Computed values

* monoclinic lithium carbonate: DFT-r2SCAN calculated E_gap 5.84 eV [expt.: optical gap = 7.5 eV (roughly, between 7.1 and 7.6 eV by the onset's assumed shape, at 295 K, by reflection electron energy loss spectroscopy)]
* CoHPO3·H2O (space group Pca21): DFT-HSE06 calculated E_gap 4.59 eV
* OsTaO6 (space group Fm-3m): DFT-r2SCAN calculated E_gap 0.00 eV
* ScIBr (space group P21/m), isolated sheet, 2 layers: HSE06+D3(BJ) calculated E_gap 0.00 eV
* pyroxene-type BiGaO3: G0W0 with spin-orbit coupling calculated E_gap 3.30 eV
* Y2CoTiO6 (space group R-3): WC calculated E_gap 0.00 eV
* La4Cu3MoO12 (space group P21/m): DFT-r2SCAN calculated E_gap 0.94 eV
* KBiSn2O6 (space group R3): DFT-HSE06 calculated E_gap 3.17 eV